{"formula": "Ti5Si3", "sg": "P63/mcm", "xc": "vdW-DF-cx", "bulk modulus B0 [GPa]": 147, "experimental value": "bulk modulus = 140 GPa (single crystal, Hill average of elastic constants measured by resonance)"}
{"formula": "hexagonal Sc6RhSn2", "sg": "P-62m", "xc": "r²SCAN", "bulk modulus B0 [GPa]": 79}
{"formula": "monoclinic Y2Fe2Si2B", "sg": "C2/m", "xc": "r²SCAN", "bulk modulus B0 [GPa]": 102}
{"formula": "BaSr3", "sg": "Pmmm", "xc": "r²SCAN", "bulk modulus B0 [GPa]": 11}
{"formula": "tetragonal MoCr4", "sg": "I4/m", "xc": "r²SCAN", "bulk modulus B0 [GPa]": 124}
{"formula": "monoclinic SnGeS2", "sg": "P21/m", "xc": "r2SCAN+rVV10", "bulk modulus B0 [GPa]": 31}
{"formula": "HfTa3CN3", "sg": "Amm2", "xc": "SevenNet-l3i5 (machine-learned potential)", "bulk modulus B0 [GPa]": 315}
{"formula": "orthorhombic CaFe2PN", "sg": "Cmcm", "xc": "r²SCAN", "bulk modulus B0 [GPa]": 119}
{"formula": "Lu2MoO6", "sg": "P2/c", "xc": "r2SCAN+U", "bulk modulus B0 [GPa]": 174}
{"formula": "monoclinic La6P3TeSe2", "sg": "C2/m", "xc": "r2SCAN+rVV10", "bulk modulus B0 [GPa]": 74}
{"formula": "B1 yttrium monoantimonide", "xc": "r2SCAN+rVV10", "bulk modulus B0 [GPa]": 66, "experimental value": "bulk modulus = 66 GPa (NaCl type)"}
{"formula": "monoclinic C6H18Cl4P2Si", "sg": "P21/c", "xc": "r2SCAN+rVV10", "bulk modulus B0 [GPa]": 12}